DFT results

## BeGaAsTe [R3m]
r2SCAN+rVV10 results
net magnetic moment: 0.00 μB per atom

## Rb5Ni2Pd3F15 [P4/mmm]
r2SCAN+U results
net magnetic moment: 0.00 μB per atom

## hexagonal close-packed yttrium, (11-20) in-plane biaxial strain of +0.75%
r²SCAN results
volume: 33.8 Å³ per atom
experimental value: unstrained Y (P63/mmc): volume 33.01 Å³/atom (diffraction)

## AcC6 [P6/mmm, No. 191]
GGA-PBEsol results
mean linear thermal expansion at 300 K in the full quasi-harmonic approximation by PBEsol: 3.8 10⁻⁶/K
share of the other modes' expansion at 300 K that stiffening modes cancel, by PBEsol: 11 %

## Cs3TaTe5 [P63/m, No. 176]
r2SCAN+rVV10 results
volume: 39.8 Å³ per atom

## CuTaO3 [C2/m, No. 12]
r²SCAN results
net magnetic moment: 0.00 μB per atom

## Na2SnGeBr6 [R3, No. 146]
r2SCAN+rVV10 results
net magnetic moment: 0.00 μB per atom

## Sn2TeI2 [P-3m1]
r²SCAN results
electronic permittivity: 10.27
lowest optical vibration at Γ: 31 cm⁻¹
highest vibration at Γ, with the longitudinal shift: 141 cm⁻¹
mean frequency of the polar vibrations: 31 cm⁻¹

## LiCrH2 [P4/nmm]
r²SCAN results
volume: 8.2 Å³ per atom

## CrP3 [Pnma], no spin
r²SCAN results
density: 4.16 g/cm³
cohesive energy: 3.66 eV/atom
states at Fermi level: 0.608 per eV per atom

## Mn2ZrSn [Fm-3m, No. 225]
r2SCAN+rVV10 results
largest atomic moment: 3.56 μB
magnetisation: 1.01 T
size of the spin polarisation at Fermi level: 40 %
lead of parallel spins over the best other order: 64 meV per magnetic atom

## Mn3O4 [R-3m], double counting: following, kelvin: 600
PBEsol+DMFT at 600 K, paramagnetic results
gap of the paramagnet by DMFT: 1.6 eV
paramagnet's largest lasting local moment along one axis by DMFT: 4.8 μB
largest instantaneous local moment along one axis by DMFT: 4.86 μB

## BaPb2(CO3)2F2 [R-3m, No. 166]
HSE results
theoretical least direct gap: 5.45 eV

## Al5BN6 [P-62m]
optB86b-vdW results
remark: doubtful: it includes the strain energy of another functional's geometry
energy of mixing from BN and AlN in the P-6m2 structure: 130.4 meV/atom

## Al2GeS4 [P-3m1, No. 164]
r2SCAN+rVV10 results
formation energy: -0.88 eV per atom

## AlB2P2As [I-4m2]
DFT-LDA results
lowest optical phonon at the zone centre (negative if imaginary): 149.4 cm⁻¹